First-principles data

When monoclinic Mo1 O6 Y2 [C2/c] is calculated with HSE06 hybrid DFT, the calculated band gap is 3.43 eV.
When hexagonal As2 Hf1 Mn1 [P6̄m2] is calculated with HSE06 hybrid DFT, the calculated band gap is 0.00 eV.
When ZrTiO4 (alloy, Pbcn) is measured, the band gap is 3.65 eV (diffuse reflectance at room temperature). We ran DD-r2SCANH on monoclinic zirconium titanate [P2₁/m] (4 + 4 superlattice) and found that its calculated band gap is 4.69 eV.
When monoclinic Ag1 Bi1 F4 [Cm] (no spin) is calculated with r2SCAN0, the calculated band gap is 5.31 eV.